Calculated properties

When Ta2AuZn (space group P4mm, No. 99) is calculated with r²SCAN, the 450 nm reflectance is 52 %, the 550 nm reflectance is 56 %, the 633 nm reflectance is 61 % and the 650 nm reflectance is 60 %. Experimentally, NbSiAs (P4/nmm) has a volume of 16.04 Å³/atom (diffraction). We ran r²SCAN on NbSiAs (space group P4/nmm, No. 129) and found that its atomic volume is 16.2 Å³/atom. When Cu6Zn(10-11) surface (space group R-3, No. 148) (8.5 Å thick film) is calculated with HSE, the WF is 4.11 eV. When Hg2Zn4SeTe5 (space group P3m1, No. 156) is calculated with SOGGA, the c44 is 16.03 GPa, the Poisson's ratio from the Hill-averaged bulk and shear moduli is 0.329, the polycrystalline P-wave velocity is 3.370 km s⁻¹, the polycrystalline shear wave velocity is 1.700 km s⁻¹ and the elastic-constant Debye temperature T_D is 185.2 K. We ran r²SCAN on the (110) surface of Co2ZrAl (space group Fm-3m) and found that its WF is 4.12 eV. We ran SCAN on Ti3Au (space group P4/mmm, No. 123) ((001) biaxial strain, ε = -1%) and found that its D(E) averaged from about 0.2 eV below to about 0.2 eV above E_F is 0.996 states/eV per atom and its Fermi velocity averaged over the Fermi surface is 2.089 10⁵ m/s. When BaAg5Al2 (space group Immm, No. 71) is calculated with r²SCAN, the imaginary part of the interband dielectric function at 0.5 eV is 74, the imaginary part of the interband dielectric function at 0.75 eV is 52, the imaginary part of the interband dielectric function at 1 eV is 43, the imaginary part of the interband dielectric function at 1.25 eV is 30, the imaginary part of the interband dielectric function at 1.5 eV is 19 and the imaginary part of the interband dielectric function at 2 eV is 9.6. When GaSnSe3 (space group Cmc2_1, No. 36) is calculated with r²SCAN+rVV10, the bare conduction-electron plasma energy E_p is 1.99 eV, the smallest eigenvalue of the unscreened plasma frequency tensor is 0.90 eV, the energy of the lowest plasmon mode is 0.73 eV, the interband threshold energy E_ib is 1.68 eV, the energy width of the transparent range above the plasmon is 0.95 eV and the fraction of incident sunlight absorbed by an opaque specimen is 70 %. We ran r²SCAN+rVV10 with HSE06 band edges on a cubic SrCl2(111)/tetragonal SrAu2O4(110) junction and found that its VBO (SrCl2 relative to SrAu2O4) is -1.06 eV and its CBO (SrCl2 relative to SrAu2O4) is 2.46 eV. We ran HSE on La3Bi5O12 (space group I-43m, No. 217) and found that its atomic volume is 18.3 Å³/atom. We ran r²SCAN on LuTc2SiC (space group Cmcm, No. 63) and found that its theoretical density is 9.89 g cm⁻³, its ΔE vs. competing phases is 293 meV/atom, its cohesive energy per atom is 6.10 eV per atom and its density of states at the Fermi energy is 0.45 per eV per atom. When LaCuS2(011) surface (space group P2_1/c, No. 14) (outermost layer Cu, subsurface S) is calculated with r²SCAN, the surface energy γ is 0.56 J m⁻². When BaLaIn2 (space group P4/mmm, No. 123) is calculated with AM05, the calculated bandgap is 0.00 eV. When TlHSe (space group I4mm, No. 107) is calculated with vdW-DF2, the min. optical phonon freq. at Γ (imag. as negative) is -64.91 cm-1. We ran r²SCAN+rVV10 on glassy Si19.5Al10.5B6.1O63.9 (remark: a learned potential made the glass) and found that its density (d) is 2.328 g cm⁻³, its Young's modulus is 64.651 GPa, its average coordination number of the cations is 3.886, its average bond length d_avg is 1.632 Å and its formation energy per atom is -2.923 eV per atom. We ran r²SCAN on Na3AgF6 (space group P2_1/c, No. 14) and found that its average spin moment per Ag atom including induced moments is 2 Bohr magnetons.